First-principles data

Antisite Te on the Sb sublattice in rhombohedral antimony telluride [R3̄m] (under the most favorable growth conditions for the defect) was studied in r²SCAN+rVV10 with HSE06 band edges, where its E_f(q = +1, EF = E_VBM) equals 0.50 eV and its E_f(q = -1, EF = E_VBM) equals 0.71 eV. Ca₂VPt₄Ge₃ [P4̄m2] was studied in r2SCAN meta-GGA, where its partial DOS of Ca 3d states at EF per eV and Ca atom equals 0.25, its partial DOS of V 3d states at EF per eV and V atom equals 1.02, its partial DOS of Pt 5d states at EF per eV and Pt atom equals 0.37, its partial DOS of Ge 4s states at EF per eV and Ge atom equals 0.028 and its partial DOS of Ge 4p states at EF per eV and Ge atom equals 0.40. Rb₂CuBi [Cmcm] was studied in GGA-PBEsol (remark: doubtful), where its harmonic mean of the directional hole effective masses equals 1.584 m₀. Within r²SCAN+rVV10, P4/nmm ZrSiSe(001) on P-4m2 CdZnTe2(100) [zincblende (110)] is found to have a shortest interatomic distance across the interface of 3.66 Å and an interfacial dipole of 0.06 eV. Within r²SCAN+rVV10, C₉H₁₀ClNO₂ [P1̄] is found to have a hole effective mass at 18° from [11̄0] of 5.7 m₀ and a hole effective mass at 9° from [110] of 13 m₀. Al₂SiO₅ [Pmmn] was studied in HSE06 hybrid DFT, where its mean atomic volume equals 9.3 Å³ per atom. Experimentally, Al2SiO5 (P-1) has a volume of 9.17 Å³/atom (298 K, diffraction). Fe2(SO4)3 [R-3] was studied in r²SCAN+U, where its axial strain εa (%) at a volume strain of 1% equals 0.38 and its relative change in cell parameter c (%) for a relative volume change of 1% equals 0.23. Within rev-vdW-DF2, Ba₄Se₃ [R3̄m] is found to have a D(E) averaged from about 0.2 eV below to about 0.2 eV above EF of 0.416 states/eV per atom, a Hill shear modulus of 12.20 GPa, a Hill-averaged Young's modulus of 31.74 GPa, a Poisson's ratio (Voigt–Reuss–Hill average) of 0.300, a longitudinal sound velocity vl (polycrystalline) of 3.108 km s⁻¹ and a transverse acoustic velocity vT in polycrystalline form of 1.660 km s⁻¹. Within r2SCAN meta-GGA, Ba3Ga2Sn7 [P2/m] is found to have a R(450 nm) of 56 %, a R(550 nm) of 60 %, a R(633 nm) of 60 % and a R(650 nm) of 60 %. Within r2SCAN meta-GGA, Pb5CdSeTe5 [P3m1] (-0.8% biaxial strain in the (0001) plane) is found to have a calculated VBM–CBM gap of 0.78 eV. SrPd5Sb3 [Cmcm] was studied in r2SCAN meta-GGA, where its absorptive part of the interband relative permittivity at 0.5 eV equals 64, its absorptive part of the interband relative permittivity at 0.75 eV equals 49, its absorptive part of the interband relative permittivity at 1 eV equals 40, its absorptive part of the interband relative permittivity at 1.25 eV equals 29, its absorptive part of the interband relative permittivity at 1.5 eV equals 22 and its absorptive part of the interband relative permittivity at 2 eV equals 13. Electrons in Ba2Sr(PO4)2 [R-3m] was studied in HSE06 + spin-orbit coupling, where its S (600 K, doping 1e+18 cm⁻³) equals -696 uV/K, its S (600 K, doping 1e+19 cm⁻³) equals -498 uV/K, its S (600 K, doping 1e+20 cm⁻³) equals -302 uV/K and its S (600 K, doping 1e+21 cm⁻³) equals -125 uV/K.